Compound & Symmetry & System & Method & Remark & Result & measured \\
\hline
4H-SiC & - & - & SCAN+rVV10 & - & V/N 10.3 Å³ per atom & SiC (R3m): volume = 10.33 Å³/atom (diffraction) \\
Mn1 Pr1 Si2 & Cmcm, no. 63 & - & r²SCAN & - & incompressibility 84 GPa & - \\
Al1 Mn1 & Pmma, no. 51 & - & r²SCAN & - & C$_{11}$ 240 GPa; C$_{12}$ 41.1 GPa; C$_{13}$ -0.9 GPa; C$_{22}$ 214 GPa; C$_{23}$ 59.1 GPa; C$_{33}$ 193 GPa & - \\
cubic C (111)/PbS (100) & - & - & r²SCAN+rVV10 & - & smallest cross-interface atomic separation 1.85 Å & - \\
Cr1 Mn3 Pd12 & P4/mmm, no. 123 & - & r²SCAN & - & density of states at the Fermi level 0.89 per eV per atom & - \\
pyrochlore-type WO$_{3}$ & - & - & r²SCAN & - & heat of formation -2.26 eV/atom & WO3 (P21/c): formation enthalpy = -842.9 kJ/mol \\
ordered ZnGe$_{0.5}$Si$_{0.5}$N$_{2}$ & P2$_{1}$, no. 4 & electron carriers & r²SCAN + SOC & - & Seebeck coefficient (1e+18 cm⁻³ doping, 300 K) -327 uV/K; Seebeck coefficient (1e+19 cm⁻³ doping, 300 K) -146 uV/K; Seebeck coefficient (1e+20 cm⁻³ doping, 300 K) -40 uV/K & - \\
NaTlS2 & R-3m & - & r²SCAN + SOC & - & r2SCAN+SOC band gap 1.05 eV & - \\
Br2 I1 In1 & P$\bar{1}$, no. 2 & - & r²SCAN+rVV10 & - & heat of formation -0.87 eV/atom & - \\
glassy Si$_{0.5}$La$_{0.39}$Zr$_{0.11}$O$_{1.31}$N$_{0.33}$ & - & - & r²SCAN+rVV10 & a learned potential made the glass & electronic dielectric constant 3.74; static dielectric constant ε$_{0}$ 16.8 & - \\
ordered CsBr$_{0.75}$Cl$_{0.25}$ & Cmmm, no. 65 & - & r²SCAN+rVV10 shifted to the HSE06 gap & - & long-wavelength refractive index 1.61; clamped-ion dielectric permittivity ε(∞) 2.59; real part of the complex refractive index at 589 nm 1.63; optical anisotropy Δn in the long-wavelength limit 0.000; birefringence Δn at 589 nm 0.001; ν$_{d}$ 40 & - \\
Al2 As6 Ga5 Sb1 & R3m, no. 160 & +3% uniaxial strain along [11-20], other dimensions held & GGA-PBEsol & - & energy relative to the unstrained structure 7.617 meV atom⁻¹; σ$_{uniaxial}$ (tensile > 0) 3.411 GPa & - \\
Sc2Fe & I4/mmm & - & r²SCAN & - & D$_{calc}$ 4.34 g/cm³; energy above the convex hull of competing phases 110 meV atom⁻¹; atomisation energy per atom 4.21 eV/atom; density of states at the Fermi level 0.28 per eV per atom & - \\
As1 Cu1 Se1 Si1 & R3m, no. 160 & - & HSE & - & V/N 20.8 Å³ per atom & - \\
Cu1 Y1 Zn4 & R3m, no. 160 & - & GGA-PBEsol & - & frequency of the lowest Γ-point optical mode (negative values denote imaginary frequencies) 74.30 1/cm & - \\
Co4 Ga1 Y1 & F$\bar{4}$3m, no. 216 & - & r²SCAN & - & shortest Co–Co distance 2.46 Å; nearest-neighbour Co–Ga distance 2.88 Å; nearest-neighbour Y–Co distance 2.88 Å & - \\
Al2 O6 W1 & P$\bar{3}$1m, no. 162 & - & PET-OMat-S (machine-learned potential) & - & frequency of the lowest Γ-point optical mode (negative values denote imaginary frequencies) 261.7 1/cm & - \\
As1 Au1 K1 Rb1 & Ama2, no. 40 & at 1.5 GPa & GGA-PBEsol & - & computed smallest direct gap 0.919 eV & - \\
B1 Ga1 H3 Na1 O10 P2 & C2/c, no. 15 & hole carriers & HSE06 + SOC & The holes are so heavy that they may hop rather than move in bands, which the calculation assumes & Seebeck coefficient (1e+18 cm⁻³ doping, 900 K) 881 uV/K; Seebeck coefficient (1e+19 cm⁻³ doping, 900 K) 682 uV/K; Seebeck coefficient (1e+20 cm⁻³ doping, 900 K) 484 uV/K; Seebeck coefficient (1e+21 cm⁻³ doping, 900 K) 286 uV/K & - \\
CsLaTe2 & R-3m & - & GAM & doubtful: it includes the strain energy of another functional's geometry & heat of formation -1.24 eV/atom & - \\
S2 V1 & P6$_{3}$/mmc, no. 194 & - & HSE06+D3 & - & computed min. direct gap 1.21 eV; D$_{calc}$ 3.91 g/cm³; energy above the convex hull of competing phases 121 meV atom⁻¹ & - \\
Ba1 N8 O1 Si6 & Imm2, no. 44 & - & r²SCAN & - & temperature coefficient of the conduction band edge at room temperature (fixed lattice) -0.33 meV/K; fixed-lattice zero-point renormalisation of the conduction band edge -206 meV; fixed-lattice ΔE$_{CBM}$(300 K) -268 meV & - \\
Cs1 Cu3 Lu2 Se5 & Cmcm, no. 63 & - & r²SCAN shifted to the HSE06 gap & - & computed energy difference ΔE (absorption onset minus band gap) 0.29 eV; direct-transition absorption onset at α = 10 × 10⁴ cm⁻¹ 2.89 eV; optical absorption coefficient for vertical transitions at a wavelength of 589 nm 0.00 per μm; limiting efficiency of a 0.5-micrometre-thick solar cell based on the direct absorption spectrum 12.2 % & - \\
Al1 Au1 Hf1 & P$\bar{6}$m2, no. 187 & - & v2-sregTM & - & average DOS within approximately ±0.2 eV of the Fermi level 0.485 states/eV per atom; ⟨v$_{F}$⟩ 5.120 10⁵ m/s & - \\